DFT results

Within PBEsol, CuSbF6 in R-3 is found to have a unit-cell edge length a of 5.660 Å, a c-axis lattice parameter of 13.95 Å, a mass density of 3.853 g cm⁻³ and an average distance from each atom to its closest neighbor of 1.983 Å. In experiments on CuSbF6 (R-3), a = 5.304, c = 14.53 Å (single crystal, single-crystal XRD).